First-principles data

At the LAK level, MoCr in Pm-3m, #221 shows a calculated band gap of 0.00 eV.
According to r²SCAN, BaSiB2O6 in C2/c, #15 has a volume of 13.6 Å³/atom.
According to PBE+U, Cs2TlMnCl6 in R-3m has a density of 3.85 g/cm³ and a states at Fermi level of 0.11 per eV per atom.
According to an optimally tuned hybrid (PBE-based, with a spin-orbit correction), NbRhO4 in I4_1md, #109 has a calculated excess of the least direct gap over the band gap, by the optimally tuned hybrid of 0.02 eV.
According to r²SCAN, AuCaSb in P6_3mc, #186 has a density of 7.92 g/cm³ and a states at Fermi level of 0.02 per eV per atom.
According to GGA-PBE, CaLi3H5 in Cmcm, #63 has a formation energy of -0.42 eV/atom.
According to GGA-PBEsol, InBNP in P3m1, #156 has a lattice constant a of 3.340 Å, a lattice constant c of 5.677 Å, a density of 5.167 g/cm³ and a mean distance to the nearest neighbour of 1.815 Å.
At the GGA-PBEsol level, hcp Zn in P6_3/mmc, #194 shows a mean Fermi velocity of 14.65 10⁵ m/s, a Drude plasma energy (mean over directions) of 9.227 eV, a Drude plasma energy (in the basal plane) of 8.537 eV, a Drude plasma energy (along c) of 10.47 eV, a resistivity times mean free path, ρλ (mean over directions) of 9.191 10⁻¹⁶ Ω m² and a resistivity times mean free path, ρλ (in the basal plane) of 10.32 10⁻¹⁶ Ω m². Measurements on it find a plasma energy of 10.01 eV and a plasma energy of 10 eV.
At the r2SCAN+U level, V2NbFeO7 in P-1, #2 shows a largest atomic moment of 3.78 μB, a magnetisation of 0.10 T and a lead of parallel spins over the best other order of -91 meV per magnetic atom.
According to r2SCAN, averaged at 300 K, PbSnB2O6 in R-3, #148 has a mean hole mass of 2.06 mₑ.
At the AM05 level, rocksalt TiC in Fm-3m, #225 (under an applied pressure of 3 GPa) shows a volume of 9.8 Å³/atom. In the lab, TiC (Fm-3m) at ambient pressure shows a volume of 10.13 Å³/atom (diffraction).
According to PET-MAD-S 1.6 (machine-learned potential), ScGaAlN3 in P3m1 has a shear modulus (Hill average) of 148.4 GPa, a Young's modulus (Hill average) of 368.5 GPa, an elastic constant C11 of 485.7 GPa, an elastic constant C12 of 142.2 GPa, an elastic constant C13 of 86.39 GPa and an elastic constant C33 of 534.4 GPa.
At the r2SCAN+rVV10 level, Be4CaBaAs4 in P-3m1, #164 shows a volume of 18.9 Å³/atom.
According to HSE06@PBE, hexagonal CdCsBr3 has a calculated band gap of 4.02 eV. Experiment gives it an optical gap of 4.1 eV (experimental value quoted from earlier work).
According to PBE+D3(BJ), a two-dimensional (2D) nanosheet of Bi2Sb2Se3Te3 in Cm, #8 (1 monolayer) has a cleavage energy of 0.45 J/m2.
According to r2SCAN+rVV10, Pb2Pd3Te2 in Pmmn, #59 has a spin polarisation of the current, negative for the minority spin of 0.0 %, a root-mean-square Fermi velocity of 6.23 10⁵ m/s, a lowest plasma frequency of any direction of 2.78 eV, a resistivity times mean free path of 33.2 10⁻¹⁶ Ω m², a resistivity times mean free path, along the best axis of 28.6 10⁻¹⁶ Ω m² and a resistivity times mean free path, along the worst axis of 45.4 10⁻¹⁶ Ω m².
At the r²SCAN level, PtNi2Si in I4/mcm, #140 shows a density of 11.83 g/cm³, a cohesive energy of 5.40 eV/atom and a states at Fermi level of 0.271 per eV per atom.
At the a test of r2SCAN+U's magnetic order (no splitting calculated) level, TiBO3 in C2/c, #15 shows a mean altermagnetic splitting in HSE06 of 0.000 eV.
According to r²SCAN, LaTaF8 in P-4 has a change of the mean refractive index with pressure of 4.00 10⁻³ per GPa, a largest stress-optic coefficient of 4.83 per TPa, a largest acousto-optic figure of merit for longitudinal sound of 1.80 10⁻¹⁵ s³/kg and a largest Brillouin figure n⁷p²/ρv of 62.0 10⁻⁹ m² s/kg.
According to r2SCAN+rVV10, Au2Li3I5 in C222, #21 has a formation energy of -0.81 eV/atom.
At the GGA-PBEsol level, γ-MoC shows a resistivity from phonons at 300 K (in the basal plane) of 7.229 μΩ cm, a resistivity from phonons at 300 K (along c) of 8.676 μΩ cm, an electron-phonon coupling constant λ of 0.174 and an electrons' mean free path at 300 K of 23.25 nm. Experiment gives MoC (phase not stated) a resistivity of 49 μΩ cm (293 K) and an electron–phonon coupling constant of 0.67.
At the r²SCAN level, TlZrPd2 in Fm-3m, #225 shows a magnetic moment of 0.00 μB/atom.
At the HSE06+D3 level, BiAgSeBr2 in Cmcm, #63 shows a formation energy of -0.53 eV/atom.
According to r²SCAN, Al4Mo2Er in I4/mmm, #139 has a formation energy of -0.43 eV/atom.
According to r²SCAN, LiK2BO3 in C2, #5 has a magnetic moment of 0.00 μB/atom.
According to r²SCAN, RbKTa2O6 in P4/mmm has a calculated band gap of 2.76 eV.
At the PBE0 level, NaY2CuS4 in Cmcm (-0.75% uniaxial strain along [001]) shows a calculated band gap of 2.55 eV.
According to PBE+D3, CsCl-type HgLi in Pm-3m, #221 (remark: without LO-TO splitting) has a highest zone-center phonon of 248 cm-1.
According to GGA-PBEsol, GaRh3Ca2 in R-3m, #166 has a magnetic moment of 0.00 μB/atom.
At the r²SCAN level, LiAgAl2S4 in Pc shows a formation energy of -1.20 eV/atom.
At the Boltzmann transport with scattering in proportion to the density of states (r2SCAN's bands fitted to HSE06's, with spin-orbit coupling) level, NbCs3Se2S2 in Fmm2, #42 shows a Seebeck coefficient with 10²¹ electrons per cm³ at 600 K, with scattering in proportion to the density of states of -33 μV/K and a Seebeck coefficient with 10²¹ holes per cm³ at 600 K, with scattering in proportion to the density of states of 84 μV/K.
At the r2SCAN+rVV10 level, AuRb3CsCl3 in Pm-3m, #221 shows a density of 3.77 g/cm³, an energy above competing phases of 57 meV/atom and a cohesive energy of 3.11 eV/atom.